r2SCAN + SOC gives electrons in Ba3SrTa2O9 (P63/m) a Seebeck coefficient (1e+18 cm⁻³ doping, 900 K) of -743 μV/K, a Seebeck coefficient (1e+19 cm⁻³ doping, 900 K) of -545 μV/K, a Seebeck coefficient (1e+20 cm⁻³ doping, 900 K) of -349 μV/K and a Seebeck coefficient (1e+21 cm⁻³ doping, 900 K) of -167 μV/K.

r2SCAN with HSE06 band edges predicts that O_F in Rb2NaAl6F21 (No. 5) (Wyckoff position 4c at (0.03, 0.65, 0.29)) (remark: By its imaginary polar vibration the perfect crystal would distort at 0 K, and these numbers are for the undistorted form) has a luminescence band width at 300 K for capture of an electron by the defect with charge 0 of 0.99 eV.

DFT (r2SCAN) gives neutral V_Os in DyOs2Si2 (No. 139) (μ_Os at the Os-rich limit) a defect formation energy (no ionic relaxation) of 2.06 eV and a change in net magnetisation with 4f moments omitted of 0.0 μB.

r2SCAN+rVV10 predicts that C11H10O4 (P-1) has a V/N of 9.1 Å³/atom.

DFT (r2SCAN) gives Ta2Ni3Ga (P63/mmc) a CIELAB lightness of 80, a CIE 1976 a* coordinate of 0.00, a b* value of -1 and a C* of 1.

PET-MAD-S 1.6 (machine-learned potential) gives Cu2PbO2 (No. 15) a V/N of 15.0 Å³/atom. Measurements on it find a volume of 15.08 Å³/atom (diffraction).

r2SCAN+rVV10 gives ordered Cs0.5K1.5AgAs (No. 6) a shortest Ag–As bond length of 2.54 Å, a shortest K–As bond length of 3.38 Å, a d_NN(K–K) of 3.49 Å and a shortest Cs–K bond length of 3.51 Å.

r2SCAN+U predicts that PuO(PO4) (No. 62) has a heat of formation of -2.73 eV atom⁻¹.

r2SCAN+rVV10 predicts that a (001)-oriented In3AsS6 surface (No. 2) has an E_vac − E_VBM of 6.16 eV.

DFT (PBEsol) predicts that BaZrO3 (No. 167) (remark: without LO-TO splitting) has a highest Γ-point phonon frequency of 790 1/cm. As measured, BaZrO3 (cubic perovskite, Pm-3m) has a highest zone-centre phonon of 516 cm⁻¹ (single crystal, infrared reflectivity with Kramers-Kronig analysis).

DFT (r2SCAN) gives BaSr2(BO3)2 (C2/m) a mean Bader basin volume V_Bader of Ba of 24.3 Å³, a mean Bader basin volume V_Bader of Sr of 17.4 Å³, a mean Bader basin volume V_Bader of B of 1.7 Å³ and a mean Bader basin volume V_Bader of O of 16.2 Å³.

DFT (PBEsol) predicts that P_N (next to 2 Fe) in Ac2FeN3 (No. 71) (sublattice concentration 1/18) (remark: doubtful) has a substitutional energy of 1.04 eV.

DFT (r2SCAN) gives Ti5Ru (No. 65) (+1% uniaxial strain parallel to [100]) a maximum first-shell Ru–neighbour separation r_max of 2.756 Å and an average strain perpendicular to the loading direction of -0.259 %.

DFT (r2SCAN) gives NbRhAl (No. 194) a CIELAB lightness of 84, a CIE 1976 a* coordinate of 1, a b* value of -1 and a C* of 1.

r2SCAN + SOC gives Ni3VSe2S2 (No. 35) a magnetocrystalline anisotropy constant of 0.16 MJ/m³, a magnetocrystalline anisotropy (MCA) of 0.051 meV per magnetic atom, an anisotropy field of 1.8 T, a magnetic hardness parameter κ of 2.01, a BH_max limit of 10 kJ/m³ and a spin magnetization μ₀M of 0.22 T.

DFT (r2SCAN) gives FeNi4Pt7 (No. 2) a Fermi-level DOS projected onto Fe 3d orbitals (per eV per Fe atom) of 0.49, a Fermi-level DOS projected onto Ni 3d orbitals (per eV per Ni atom) of 1.10 and a Fermi-level DOS projected onto Pt 5d orbitals (per eV per Pt atom) of 0.56.

DFT (r2SCAN) gives Al4NP2As (No. 156) (P = 7.5 GPa) a calculated band gap E_g of 0.53 eV.

r2SCAN+rVV10 predicts that Sc5BiSb4 (No. 71) has a mean Bader basin volume V_Bader of Sc of 12.3 Å³, a mean Bader basin volume V_Bader of Bi of 39.3 Å³ and a mean Bader basin volume V_Bader of Sb of 38.5 Å³.

r2SCAN+rVV10 with HSE06 band edges predicts that V_Te in ordered ZnTe0.5Se0.5 (No. 156) (under the most favorable growth conditions for the defect) (remark: further charges may be stable) has a formation energy at the VBM for charge state +2 of 0.87 eV, a formation energy at the VBM for charge state 0 of 1.68 eV, a formation energy at the VBM for charge state -1 of 3.44 eV and a formation energy at the VBM for charge state -2 of 4.72 eV.

MS2 predicts that CuAu-I ordered In0.5Ga0.5As (No. 115) (+1% uniaxial strain parallel to [001]) has a calculated band gap E_g of 0.20 eV. In experiments on In0.5Ga0.5As (alloy, F-43m), the band gap is 0.72 eV (polycrystal, 300 K, direct, n = 5e16 to 2.5e18 cm-3, photoconductivity).

r2SCAN0 predicts that rock-salt AgBr (Fm-3m) has an elastic stiffness c33 of 63.9 GPa, an elastic stiffness c44 of 8.3 GPa and an elastic stiffness c66 of 8.3 GPa. When AgBr (Fm-3m) is measured, the C44 is 7.2 GPa (bromyrite, single crystal, 299 K).

r2SCAN with HSE06 band edges predicts that V_Sr in Sr2CaO3 (No. 164) has a luminescence band width at 300 K for capture of an electron by the defect with charge -1 of 0.59 eV.

DFT (r2SCAN) gives Nb5V5Si6 (No. 6) a V/N of 14.4 Å³/atom.

DFT (r2SCAN) predicts that Ca2PdSn6 (No. 38) (remark: metallic, and in good metals electrons carry most of the heat) has a Pugh's ratio B/G of 1.95, a speed of longitudinal sound waves of 3.64 km/s, a S-wave velocity V_S of 2.01 km/s, an average speed of sound of 2.24 km/s, a characteristic Debye temperature Θ of 222 K and a κ_L,min of 0.47 W/mK.